* A15 trimolybdenum silicide: SCAN (remark: doubtful: it includes the strain energy of another functional's geometry) ΔHf -0.3 eV/atom [expt.: formation enthalpy = -125.2 kJ/mol (298 K, combustion calorimetry)]
* Na2Rb4Cs3As3 in No. 164: r2SCAN+rVV10 ΔHf -0.4 eV/atom
* PdLi2O2 in No. 71: r2SCANh ΔHf -1.5 eV/atom
* Fe6GeSi in P-6m2: DFT-r2SCAN ΔHf -0.1 eV/atom
* BaSi5PN9 in No. 8: DFT-r2SCAN ΔHf -1.2 eV/atom
* AlCsSe2 in No. 15: DFT-r2SCAN ΔHf -1.4 eV/atom
* CsInSiS4 in I-4: r2SCAN+rVV10 ΔHf -1.0 eV/atom
* BiCaK in No. 129: DFT-HSE06 ΔHf -0.8 eV/atom
* NbTaN2 in No. 187: DFT-r2SCAN ΔHf -1.3 eV/atom
* LuMgZn3 in I-4m2: DFT-PBE ΔHf -0.2 eV/atom
* Al2YScN4 in No. 160: DFT-PBE (remark: doubtful: it includes the strain energy of another functional's geometry) ΔHf -1.3 eV/atom
* KCsSbCl6 in No. 2: HSEsol ΔHf -1.5 eV/atom
* InTi4C3 in No. 194: DFT-r2SCAN ΔHf -0.9 eV/atom
* Tl2CaBa4Sb in No. 140: DFT-PBEsol ΔHf -0.6 eV/atom
* hafnium nitride chloride in No. 59: r2SCAN+D4 ΔHf -2.2 eV/atom
* OsSrSi in No. 129: DFT-PBE ΔHf -0.4 eV/atom
* InScN2 in No. 160: DFT-PBEsol ΔHf -0.9 eV/atom
* Tc2USi in No. 225: DFT-r2SCAN ΔHf -0.2 eV/atom
* CrO2H2 in No. 1: DFT-r2SCAN ΔHf -1.3 eV/atom
* half-Heusler CoZrSb: DFT (LDA) ΔHf -0.8 eV/atom
* A15 Mo3Al in Pm-3n: DFT-r2SCAN ΔHf -0.3 eV/atom
* OsTaGe in No. 62: DFT-r2SCAN ΔHf -0.2 eV/atom
* Eu2SiO4 in C2221: r2SCAN+rVV10 ΔHf -3.2 eV/atom
* NH4H2PCl2 in No. 12: r2SCAN+D4 ΔHf -0.5 eV/atom